At the r²SCAN+rVV10 level, 2H-molybdenum(IV) sulfide (space group P6$_3$/mmc, hexagonal) shows a calculated rate of change of the minimum vertical gap with the natural logarithm of volume of -0.43 eV and a bulk modulus of 34.9 GPa. As measured, it has a bulk modulus of 53.4 GPa (powder, energy-dispersive synchrotron XRD in a diamond anvil cell).
At the r²SCAN level, BiCuMgS$_3$ (space group P2$_1$/m, monoclinic) shows a calculated rate of change of the minimum vertical gap with the natural logarithm of volume of -7.53 eV and a bulk modulus of 54.7 GPa.